How well do first-principles methods describe U2RhC2 (I4/mmm)?

### Band gap
| source | value | notes |
|---|---|---|
| r²SCAN | 0.00 eV | calculated |
| optB86b-vdW | 0.00 eV | calculated |
| mBEEF | 0.00 eV | calculated |
| PBEsol | 0.00 eV | calculated |
| PBE | 0.00 eV | calculated |
| LDA | 0.00 eV | calculated |
| experiment | 0 eV | a metal, no gap |

### Lattice constant a
| source | value | notes |
|---|---|---|
| PBEsol | 3.419 Å | calculated |
| experiment | 3.464 Å | filled MoSi2 type |